La2InSb (lanthanum indium antimonide) in Cmcm, no. 63 by r2SCAN+rVV10 => bulk modulus 52 GPa
Ca2PtSn2 in C2/m by r²SCAN => bulk modulus 62 GPa
Sc2Pt10SbAs in I4/mmm, no. 139 by MACE-MPA-0 (machine-learned potential) => bulk modulus 174 GPa
Sr-Pd-Al-Sn compound Sr2Pd4AlSn3 in P-4m2, no. 115 by r²SCAN => bulk modulus 83 GPa
Ca6N3Br2Cl in P-3m1 by r²SCAN => bulk modulus 62 GPa
Ta4WRh in P4/mmm by r²SCAN => bulk modulus 240 GPa
Mn-Pd-Al compound Mn2Pd8Al in C2/m, no. 12 by r²SCAN => bulk modulus 164 GPa
Ac4Ir6O19 in I23 by r²SCAN => bulk modulus 145 GPa
Y3ScSi6Ge6 in Cm, no. 8 by r²SCAN => bulk modulus 87 GPa
Y3InSe6 (yttrium indium selenide) in R3, no. 146 by r²SCAN => bulk modulus 63 GPa
cadmium gallate in Imma, no. 74 by r²SCAN => bulk modulus 184 GPa
Fe-Co-Ga compound FeCo4Ga3 in R-3m, no. 166 by r²SCAN => bulk modulus 177 GPa
Sr2TmReO6 in Fm-3m by r²SCAN => bulk modulus 165 GPa
In4As3P in P-43m by r2SCAN+rVV10 => bulk modulus 63 GPa
K3LiSi4 (potassium lithium silicide) in Pnma, no. 62 by r²SCAN => bulk modulus 20 GPa
Ti5Te4 (titanium telluride) in I4/m, no. 87, spin-paired calculation by r2SCAN+rVV10 => bulk modulus 75 GPa
Sc-Ag-Ga compound Sc4Ag3Ga in P4/mmm, no. 123 by r²SCAN => bulk modulus 88 GPa
Ru2SbAs3 in Pm, no. 6 by r²SCAN => bulk modulus 150 GPa
Co2CuSnGe in Pmma by r2SCAN+rVV10 => bulk modulus 160 GPa
Zr2SnGeTe2 in P-4m2, no. 115 by r²SCAN => bulk modulus 91 GPa
Co-Pt-Cu compound CoPtCu6 in P-6m2, no. 187 by PET-OMat-S (machine-learned potential) => bulk modulus 153 GPa
antifluorite magnesium silicide by GGA-PBEsol => bulk modulus 57 GPa; vs lab value: bulk modulus = 55 GPa
full-Heusler Co2FeGe by HSE06 => bulk modulus 197 GPa
Ti-Re-Hg compound Ti2ReHg in P4/mmm, no. 123 by r2SCAN+rVV10 => bulk modulus 169 GPa